{"compound": "Sr₂Zn₃In", "space_group": "Fmmm", "method": "r²SCAN", "lightness in the CIE L*a*b* color space": 84, "colour parameter a*": -2, "CIELAB yellow-blue coordinate b*": 28, "metric chroma C*ab": 28}
{"compound": "Ca₂Pt₃InGa₄", "space_group": "P-4m2", "method": "r²SCAN", "number of 5d electrons per platinum atom in filled states": 9.1, "normalized first moment of the occupied Pt 5d projected density of states about EF [eV]": -3.55, "number of 5s electrons per indium atom in filled states": 1.0, "normalized first moment of the occupied In 5s projected density of states about EF [eV]": -6.52, "number of 5p electrons per indium atom in filled states": 2.3, "normalized first moment of the occupied In 5p projected density of states about EF [eV]": -3.88}
{"compound": "CsHgIrF6", "space_group": "P312", "method": "r2SCAN shifted to the HSE06 gap", "n⊥c (λ = 589 nm)": 2.17, "refractive index nc at 589 nm": 1.55}
{"compound": "Sr₅As₄", "space_group": "Cmce", "method": "r2SCAN+rVV10", "remark": "without LO-TO splitting", "highest phonon wavenumber at q = 0 (without LO–TO splitting) [cm-1]": 221}
{"compound": "CrN₂ (chromium dinitride)", "space_group": "P6₃/mmc", "method": "r²SCAN", "electron-phonon coupling strength calculated with r2SCAN at a hole concentration of 0.1 per atom": 0.48, "r2SCAN ωln for hole doping of 0.1 per atom [meV]": 53.1, "anisotropic Tc at a doping of 0.1 holes per atom (r2SCAN) [K]": 5.9, "superconducting Tc at 0.1 holes/atom (r2SCAN) [K]": 6.0}
{"compound": "Ta₄AlW₅", "space_group": "P4/mmm", "method": "OFR2", "volume per atom [A^3/atom]": 16.4}
{"compound": "C₆H₆F₈O₆", "space_group": "C2/c", "system": "external pressure of 3 GPa", "method": "rVV10", "volume per atom [A^3/atom]": 9.0, "measured": "C6H6F8O6 (C2/c) at ambient pressure: volume 11.06 Å³/atom (293 K, diffraction)"}
{"compound": "CaCo2GeSi", "space_group": "I4mm", "system": "(101) surface, ending in half a plane of Ca over Co and Ge and, on the other side, ending in half a plane of Ca over Co", "method": "r²SCAN", "γ_avg [J/m²]": 1.83, "isotropic part of the mean tensile surface stress [N/m]": 0.8}